Computed values

r2SCAN+rVV10 run on demicheleite-(Cl) (BiSCl) [Pnma] finished: E_form = -0.82 eV/atom [observed: formation enthalpy = -0.717 eV per atom (at 298 K, from decomposition pressures)]
r2SCAN run on LaNiF7 [P21] finished: E_form = -2.93 eV/atom
HSE06 run on Ta₂Hf₃Zn₂O₁₃ [P1] finished: E_form = -2.90 eV/atom
r2SCANh run on zinc blende aluminum monophosphide [F-43m] finished: E_form = -0.77 eV/atom [observed: formation enthalpy = -0.863 eV/atom (298 K)]
r2SCAN run on CsPbO₄C [P1] finished: E_form = -1.50 eV/atom
PBE run on Pr2Zn3 [Immm] finished: E_form = -0.27 eV/atom
PBEsol run on PtRhO2 [R-3m] finished: E_form = -0.57 eV/atom
PBE run on Fe2CoNiB4 [Pmm2], 1 + 1 superlattice (remark: doubtful: it includes the strain energy of another functional's geometry) finished: E_form = -0.36 eV/atom
r2SCAN run on Ti₂SnPb₃O₉ [Pmm2] finished: E_form = -2.25 eV/atom
r2SCAN+U run on NiCs₃O₄ [I-42m] finished: E_form = -1.05 eV/atom
r2SCAN run on AlAuGeSe₄ [I-4] finished: E_form = -0.47 eV/atom
r2SCAN run on Rh₄CaRbSiP₃ [I4/mmm] finished: E_form = -0.93 eV/atom